| formula | symmetry | case | functional | remark | result | lab value |
|---|---|---|---|---|---|---|
| Sc2SiGe | Amm2 | - | HSE06 hybrid DFT | - | cell volume per atom 18 Å3/atom | - |
| Ni2P2O7 | C2/m | - | r2SCAN+U | - | cell volume per atom 11 Å3/atom | Ni2P2O7 (P21/c): volume = 10.68 Å³/atom (diffraction) |
| vacancy-ordered layered perovskite Cs3Bi2Br9 | - | - | RPBE | - | cell volume per atom 48 Å3/atom | volume = 38.79 Å³/atom (diffraction) |
| CuAu4 | C2/m | - | r2SCAN meta-GGA | - | mean Bader charge on copper atoms 0.40 e; mean Bader charge on gold atoms -0.10 e | - |
| CuNi3Se4 | P-4m2 | - | r2SCAN meta-GGA | - | Bader volume averaged over Cu sites 14.1 Å3; Bader volume averaged over Ni sites 13.5 Å3; Bader volume averaged over Se sites 24.5 Å3 | - |
| C17H16N4S | P-1 | - | r2SCAN+rVV10 shifted to the HSE06 gap | - | theoretical absorption onset relative to the band gap 0.06 eV; photon energy hν at the 10 per micron onset of direct absorption 2.58 eV; direct contribution to the absorption coefficient at 589 nm 0.00 per μm; ideal solar conversion efficiency of a 0.5 micron thick PV cell without phonon-assisted absorption 11.3 % | - |
| Ba2MgP2 | Cmc21 | (100) surface, 8.9 Å thin film | HSE06 hybrid DFT | - | average nearest-neighbor distance 2.763 angstrom; vertical distance between the film's topmost and bottommost nuclei 7.074 angstrom; minimum nearest-neighbour distance 2.489 angstrom | - |
| LaMg2Ga2 | P4/mmm | - | r2SCAN meta-GGA | - | abs(CQ) for Mg 4.71 MHz; highest NQR transition frequency for Mg 1.40 MHz; EFG tensor eigenvalue Vzz for Ga 2.33 ×10²¹ V/m²; EFG asymmetry parameter η at the Ga site 0.00; abs(CQ) for Ga 9.64 MHz; highest NQR transition frequency for Ga 4.82 MHz | - |
| PtTe2 | R-3m | - | r2SCAN+rVV10 | - | bulk modulus K 40 GPa | - |
| Sc2S3-type Yb2Se3 | - | - | r2SCAN+rVV10 | - | Bader volume averaged over Yb sites 15.1 Å3; Bader volume averaged over Se sites 35.6 Å3 | - |
| filled skutterudite LaFe4P12 | - | - | r2SCAN meta-GGA | - | mean Bader charge on lanthanum atoms 1.62 e; mean Bader charge on iron atoms 0.29 e; mean Bader charge on phosphorus atoms -0.23 e | - |
| α-CaH2 | - | Fe_Ca defect | HSE06 hybrid DFT | further charges may be stable | transition level (4+/2+) above Ev 0.91 eV; transition level (4+/2+) below Ec 3.14 eV; double donor level (2+/1+) above Ev 1.62 eV; double donor level (2+/1+) below Ec 2.43 eV; donor level (1+/0) above Ev 2.13 eV; donor level (1+/0) below Ec 1.93 eV | - |
| CsZnBiF6 | P312 | -0.5% equibiaxial strain in (10-10) | G0W0+BSE | - | binding energy of the first direct exciton 1.800 eV; optical gap (lowest bright exciton) 6.308 eV; n_BSE(589 nm) 1.531 | - |
| SrMnCl6 | C2/c | - | r2SCAN+U+rVV10 | - | energy above the convex hull 11 meV per atom; D_calc 3.04 g/cc | - |
| Sr2CaPd4Sb3 | C222 | Au_Pd defect (site 2 of 3), site fraction 1/12 | DFT (PBEsol) | - | near-Fermi-level density of states (DOS, window half-width ≈ 0.4 eV) 0.436 states/eV per atom | - |
| CaAcPS | R3m | - | r2SCAN+rVV10 | - | CBM effective mass 0.37 m0 | - |
| monoclinic GeAs | - | - | r2SCAN+rVV10 | - | elastic stiffness constant C46 15.6 GPa | - |
| HfTi3Cu2 | P4mm | - | r2SCAN meta-GGA | - | Hf 5d PDOS per atom integrated over occupied states 3.3; occupied Hf 5d band center relative to the Fermi level -1.84 eV; Ti 3d PDOS per atom integrated over occupied states 2.9; occupied Ti 3d band center relative to the Fermi level -1.46 eV; Cu 3d PDOS per atom integrated over occupied states 9.7; occupied Cu 3d band center relative to the Fermi level -3.56 eV | - |
| In2NpI4Br2 | C2/m | - | r2SCAN+rVV10 | - | energy above the convex hull 126 meV per atom; crystal binding energy relative to isolated atoms 3.08 eV atom⁻¹; D_calc 5.27 g/cc; ΔEf with SOC -0.875 eV atom⁻¹ | - |
| RhPdSn2 | Pmc21 | - | r2SCAN meta-GGA | - | ħω_p (intraband, unscreened) 4.00 eV; lowest unscreened intraband plasma energy over electric-field directions 3.10 eV; lowest volume plasmon energy Ep 15.18 eV; plasmonic quality factor −ε1/ε2 at 633 nm 0.02; solar-weighted absorptance of an optically thick sample 44 %; VLT (10 nm film) 25 % | - |
| HfZrTiPd4As4 | Pm | for T = 600 K | r2SCAN meta-GGA | metallic, and in good metals electrons carry most of the heat; the lattice part leaves out scattering by electrons, so may be too high | a-axis lattice thermal conductivity 1.2 W/m·K; κL along b 1.6 W/m·K; lattice thermal conductivity along [001] 1.6 W/m·K | - |
| Au3SnSb | P21/m | - | r2SCAN+rVV10 | - | mean Bader charge on gold atoms -0.47 e; mean Bader charge on tin atoms 0.87 e; mean Bader charge on antimony atoms 0.54 e | - |
| KBrO4 | Pnma | - | HSE06 hybrid DFT | - | enthalpy of formation -0.3 eV atom⁻¹ | formation enthalpy = -68.7 kcal/mol, or -0.497 eV/atom (single crystal, 298 K) |
| stannite Cu2ZnSnSe4 | - | - | DFT-LDA | - | enthalpy of formation -0.4 eV atom⁻¹ | Cu2ZnSnSe4 (I-4): formation enthalpy = -392 kJ/mol (calorimetry of direct synthesis from the elements) |
| Cu2ZnSnS4 | Pmn21 | electrons | HSE06 + SOC | - | thermoelectric power (TEP) at 900 K with doping of 1e+18 per cubic centimetre -438 uV/K; thermoelectric power (TEP) at 900 K with doping of 1e+19 per cubic centimetre -248 uV/K; thermoelectric power (TEP) at 900 K with doping of 1e+20 per cubic centimetre -108 uV/K | - |
| BaPdP | P-6m2 | - | PET-OMat-S (machine-learned potential) | - | minimum optical phonon frequency ω_min at the Γ point (imaginary modes negative) 87.91 cm⁻¹ | - |
| Ni3Cu | P4/mmm | - | r2SCAN meta-GGA | - | reflectivity (450 nm) 65 %; reflectivity (550 nm) 65 %; reflectivity (633 nm) 70 %; reflectivity (650 nm) 70 % | - |
| ZnGa2Se4 | P-42m | Pm_Zn defect | r2SCAN with HSE06 band edges | 4f levels left out | donor level (1+/0) above Ev 2.15 eV; donor level (1+/0) below Ec 0.02 eV | - |
| Mg3RuGa2 | Immm | - | r2SCAN meta-GGA | - | abs(CQ) for Ga 27.2 MHz; highest NQR transition frequency for Ga 13.9 MHz | - |
| sodalite-type Ca4Al6O13 | - | Cl_O defect, under growth conditions most conducive to the defect, on the 2a site at (0, 0, 0) | r2SCAN with HSE06 band edges | - | formation energy (EF = Eg/2) -0.42 eV | - |
| Ga3AlP2As2 | Pmm2 | - | r2SCAN+D3(BJ) | - | theoretical Eg 1.6 eV | - |
| CaO2 | C2/c | - | DFT (PBEsol) | - | cell volume per atom 12 Å3/atom | - |